r2SCAN predicts that monoclinic Ag₂HgCl₂Br₂ (C2) (remark: without LO-TO splitting) has an ω_max(Γ) of 217 cm^-1.

PBEsol gives monoclinic NbW₄Mo (C2/m) (remark: without LO-TO splitting) an ω_max(Γ) of 272 cm^-1.

r2SCAN predicts that orthorhombic Ag₃SeF₈ (C222) (remark: has imaginary modes; without LO-TO splitting) has an ω_max(Γ) of 507 cm^-1.

rVV10 gives monoclinic ZrWS₄ (P2/m) (remark: without LO-TO splitting) an ω_max(Γ) of 349 cm^-1.

r2SCAN predicts that K2Al2Sb2O7 (P-3m1) (remark: without LO-TO splitting) has an ω_max(Γ) of 1002 cm^-1.

PBEsol predicts that LiYAg2P2 (P-3m1) (remark: without LO-TO splitting) has an ω_max(Γ) of 346 cm^-1.

MACE-MPA-0 (machine-learned potential) gives MgLi2PbS4 (I-42m) (remark: without LO-TO splitting) an ω_max(Γ) of 359 cm^-1.

rVV10 predicts that trigonal Mo₃S₃Se₂Te (P3m1) (-0.8% uniaxial strain along [1-100]) (remark: without LO-TO splitting) has an ω_max(Γ) of 424 cm^-1.

PBEsol predicts that Ga2O3 (Pbcn) (+2% biaxial strain in the (100) plane) (remark: without LO-TO splitting) has an ω_max(Γ) of 678 cm^-1. Measurements on unstrained Ga2O3 (β, C2/m) find a highest zone-centre phonon of 766.7 cm⁻¹ (298 K, Ag(10), highest Raman-active mode).

r2SCAN predicts that tetragonal BaBiO₂I (I4mm) (+2.25% shear strain between [100] and [001]) (remark: without LO-TO splitting) has an ω_max(Γ) of 400 cm^-1.

HSE06 gives B19 MoRh (Pmma) (+2.4% uniaxial strain along [010], other dimensions held) (remark: without LO-TO splitting) an ω_max(Γ) of 218 cm^-1.

r2SCAN gives monoclinic Sm₃IrO₇ (Pm) (remark: has imaginary modes; without LO-TO splitting) an ω_max(Γ) of 724 cm^-1.

PBEsol predicts that chalcopyrite ZnGeAs2 (I-42d) (remark: without LO-TO splitting) has an ω_max(Γ) of 270 cm^-1. Experimentally, it has a highest zone-centre phonon of 276 cm⁻¹ (room-temperature micro-Raman).

r2SCAN predicts that monoclinic NaAs (P2₁/c) (remark: without LO-TO splitting) has an ω_max(Γ) of 231 cm^-1.

r2SCAN+rVV10 gives trigonal TiSeTe (P3m1) (remark: without LO-TO splitting) an ω_max(Γ) of 307 cm^-1.

r2SCAN gives monoclinic Sr₂Ca₄TeSe₅ (C2) (+3.38% shear strain between [100] and [010]) (remark: without LO-TO splitting) an ω_max(Γ) of 229 cm^-1.